Computed values

We ran r²SCAN on VW6O12 (R3) and found that its density is 9.16 g/cm³, its energy above competing phases is 39 meV/atom and its cohesive energy is 6.62 eV/atom.
When Ca2ZnN2 (I4/mmm, no. 139) is calculated with GW (G₀W₀@r2SCAN), the calculated least direct gap is 2.30 eV, the quasiparticle weight at valence top is 0.73, the quasiparticle weight at conduction bottom is 0.79, the calculated band gap with spin-orbit coupling is 1.88 eV and the calculated least direct gap with spin-orbit coupling is 2.28 eV. In the lab, it shows a smallest direct gap of 1.9 eV (crystalline Ca2ZnN2, powder) and a band gap of 1.6 eV (crystalline Ca2ZnN2, powder).
When holes in LaV3O9 (C222_1, no. 20) is calculated with r2SCAN + SOC, the Seebeck coefficient at 300 K (doping 1e+18 per cm³) is 714 μV/K, the Seebeck coefficient at 300 K (doping 1e+19 per cm³) is 516 μV/K, the Seebeck coefficient at 300 K (doping 1e+20 per cm³) is 318 μV/K and the Seebeck coefficient at 300 K (doping 1e+21 per cm³) is 127 μV/K.
We ran r2SCAN shifted to the HSE06 gap on H-type La2Si2O7 (P-1, no. 2) and found that its refractive index at 589 nm (at 24° from b) is 1.79, its refractive index at 589 nm (at 18° from a) is 1.81 and its refractive index at 589 nm (at 23° from c) is 1.83.
When colusite Cu13Ge3WS16 is calculated with r²SCAN, the highest phonon frequency is 434 cm-1, the mean phonon frequency is 208 cm-1, the Debye temperature of the mean phonon frequency is 399 K, the widest phonon gap is 50 cm-1, the zero point energy is 38.7 meV/atom and the isochoric specific heat at 298 K is 0.427 J/(g K).
We ran SevenNet-0 (machine-learned potential) on InSnSb (P3m1, no. 156) (uniaxially strained by +0.75% along [0001]) and found that its volume is 30.5 Å³/atom.
We ran r2SCAN+SOC on MnGaAl (P4_2/mmc, no. 131) and found that its density of states within about 0.2 eV of the Fermi level is 0.401 states/eV per atom, its largest spin moment on one atom is 2.376 μB and its largest orbital moment on one atom, in size is 0.003 μB.
When LaAg2BiO2Se2 (P4mm) is calculated with HSE, the electronic permittivity is 8.25, the refractive index is 2.87, the birefringence is 0.157, the reflectance below the gap is 0.234 and the electronic polarisability is 26.5 Å³ per formula unit.
We ran r2SCAN+rVV10 with HSE06 band edges on a Ge vacancy in InGeSe (R-3m, no. 166) and found that its zero phonon line (hole capture at charge -2) is 0.47 eV, its relaxation energy (hole capture at charge -2) is 0.19 eV, its mean phonon energy (hole capture at charge -2) is 22 meV, its lower bound on the Huang Rhys factor (hole capture at charge -2) is 8.6, its classical barrier to nonradiative capture (hole capture at charge -2) is 0.10 eV and its emission peak if radiative (hole capture at charge -2) is 0.28 eV.
When AsOCl (P2_1/c, no. 14) is calculated with r2SCAN+rVV10, the electrons per atom (filled shells, As 4s) is 1.5, the band centre from the valence band top (filled shells, As 4s) is -7.74 eV, the electrons per atom (filled shells, As 4p) is 1.7, the band centre from the valence band top (filled shells, As 4p) is -4.00 eV, the electrons per atom (filled shells, O 2p) is 4.9 and the band centre from the valence band top (filled shells, O 2p) is -3.79 eV.
We ran r²SCAN on Zr2Pd9Ge (P4/mmm, no. 123) and found that its mean Bader basin volume (Zr) is 12.3 Å³, its mean Bader basin volume (Pd) is 16.5 Å³ and its mean Bader basin volume (Ge) is 14.2 Å³.
When ScMg4Pt15 (P4/mmm, no. 123) is calculated with r²SCAN, the interband ε2 (3 eV) is 14 and the interband ε2 (5 eV) is 6.3.
We ran r2SCAN with HSE06 band edges on P replacing N in AlN (P4_2/mnm, no. 136) (remark: further charges may be stable) and found that its unpaired electrons (charge +4) is 0.00, its unpaired electrons (charge +3) is 1, its unpaired electrons (charge +1) is 1 and its unpaired electrons (charge 0) is 0.00.
We ran r²SCAN on Sr2Al3O6F (P-1, no. 2) and found that its bulk over shear modulus is 1.74, its longitudinal sound speed is 6.40 km/s, its transverse sound speed is 3.65 km/s, its mean sound speed is 4.06 km/s, its Debye temperature is 504 K and its minimum lattice thermal conductivity is 1.3 W/(m K).
When HgIn (R-3m) is calculated with r²SCAN, the absorption of a small sphere in water (400 to 700 nm) is 11 μm²/μm³ and the absorption of a small sphere in water (700 to 1350 nm) is 1.7 μm²/μm³.
We ran r²SCAN on ordered In0.125Ga0.75Al0.125 (Amm2, no. 38) and found that its energy of formation is 0.14 eV/atom.
We ran r2SCAN shifted to the HSE06 gap on Ba3InAl2O8 (C2/m, no. 12) and found that its calculated onset above band gap is 0.14 eV, its onset of direct absorption at 10 per μm is 2.53 eV, its direct absorption at 589 nm is 0.00 per μm and its efficiency of an ideal solar cell 0.5 μm thick by direct absorption is 12.8 %.
When Rb2KNpCl6 (P2_1/c, no. 14) is calculated with r2SCAN+rVV10, the magnetisation is 0.14 T.
When CoPtF6 (R-3, no. 148) is calculated with r2SCAN+U, the energy above hull is 0.0 meV/atom, the density is 6.19 g/cm³ and the formation energy with spin-orbit coupling is -1.904 eV/atom. As measured, CoPtF6 (R-3) has a density of 6.09 g/cm³ (LiSbF6 type, powder).
When CaZrGa (P4/nmm, no. 129) is calculated with PET-MAD-S 1.6 (machine-learned potential), the lowest optical phonon at the zone centre (negative if imaginary) is 71.15 cm⁻¹.
We ran r2SCAN+rVV10 on CsSnBrCl2 (I4/mcm, no. 140) and found that its mean electron mass is 0.17 m_e.
When Tm3Rh3Ga8 (Immm, no. 71) is calculated with r²SCAN, the elastic constant (C44) is 51.1 GPa, the elastic constant (C55) is 73.9 GPa and the elastic constant (C66) is 52.7 GPa.
When negative charge carriers (e⁻) in Zn2VN3 (Cmc2_1, no. 36) is calculated with r2SCAN + SOC, the Seebeck coefficient at 600 K (doping 1e+18 per cm³) is -564 μV/K, the Seebeck coefficient at 600 K (doping 1e+19 per cm³) is -367 μV/K, the Seebeck coefficient at 600 K (doping 1e+20 per cm³) is -182 μV/K and the Seebeck coefficient at 600 K (doping 1e+21 per cm³) is -59 μV/K.
We ran r2SCAN+rVV10 on PbHfBr6 (C2/m, no. 12) and found that its energy above hull is 31 meV/atom, its cohesive energy is 3.68 eV/atom, its density is 5.42 g/cm³ and its formation energy with spin-orbit coupling is -1.307 eV/atom.
When CaRu2Ga2C (P4/mmm, no. 123) is calculated with r²SCAN (remark: metallic, and in good metals electrons carry most of the heat), the bulk over shear modulus is 1.60, the longitudinal sound speed is 6.27 km/s, the transverse sound speed is 3.66 km/s, the mean sound speed is 4.06 km/s, the Debye temperature is 485 K and the minimum lattice thermal conductivity is 1.2 W/(m K).
When EuHg23Cd8S32 (P-42m) is calculated with r2SCAN+rVV10, the volume is 25.7 Å³/atom.
When a neutral C vacancy (next to 6 Ta) in Ta3TiC2Sn2 (P3m1, no. 156) (32-atom supercell, referenced to the pure elements) is calculated with DFT-LDA (remark: doubtful: it includes the strain energy of another functional's geometry), the defect formation energy is 2.27 eV.
We ran r2SCAN+rVV10 shifted to the HSE06 gap on Rb2AgBr2Cl2 (Pmm2, no. 25) and found that its calculated onset above band gap is 0.05 eV, its onset of direct absorption at 10 per μm is 1.48 eV, its direct absorption at 589 nm is 0.00 per μm and its efficiency of an ideal solar cell 0.5 μm thick by direct absorption is 19.5 %.
We ran r²SCAN on CaAg2SiSTe3 (Cm) and found that its calculated smallest direct gap is 1.778 eV.
We ran HSE on Li2LaPuSe4 (P2/m, no. 10) and found that its calculated band gap is 2.04 eV.
When crystalline Cu in contact with a-Al2O3, with 2 O/nm² at the interface is calculated with r²SCAN (remark: a learned potential made the glass), the work function of the parted electrode is 5.524 eV and the unrelaxed work of separation is 1.943 J/m².
When Ca2NiAlO5 (Ima2, no. 46) is calculated with r²SCAN, the volume is 11.5 Å³/atom.